ZnTe (P42/mnm) by HSE => computed band gap 2.41 eV [expt.: ZnTe (zinc blende, F-43m): band gap 2.25 eV]
SrTiN2 (R-3m), on the lattice of SrHfN2 by HSE => computed band gap 0.82 eV [expt.: unstrained SrTiN2 (P4/nmm): band gap 1.63 eV (polycrystal, optical absorption edge)]
NaSb (P21/c), on the r2SCAN+rVV10 structure by evGW0 => computed band gap 1.20 eV [expt.: band gap 0.8 eV (monoclinic, approximate)]
TiCu7 (Fm-3m), on the lattice of TiIr7 by WC => computed band gap 0.00 eV
ferberite (FeWO4) (P2/c) by HSEsol => computed band gap 2.11 eV
NH4Cl phase III by HSEsol => computed band gap 6.53 eV
SrZrO3 (Pnma), -1% biaxial strain in the (001) plane by HSE => computed band gap 5.36 eV
AgAl2AsTe2 (I-4m2) by HSE => computed band gap 1.67 eV
natrochalcite-type RbCu2H3Se2O10 by HSE => computed band gap 4.14 eV
SrCdZn (P4/nmm) by HSE => computed band gap 0.00 eV
KNbTe2 (P-6m2) by SCAN0 => computed band gap 1.70 eV
CsLu7S11 (Cmce) by HSE => computed band gap 2.92 eV
Ir3Au (Cmmm) by optB88-vdW => computed band gap 0.00 eV
Ta2Nb2Ru (I4/mmm) by vdW-DF-C09 => computed band gap 0.00 eV
Co(BF4)F (C2/c) by r²SCAN+U => computed band gap 3.73 eV
Ba2HgMoO6 (I4/m) by HSE (remark: doubtful: two programs disagree under PBEsol) => computed band gap 2.97 eV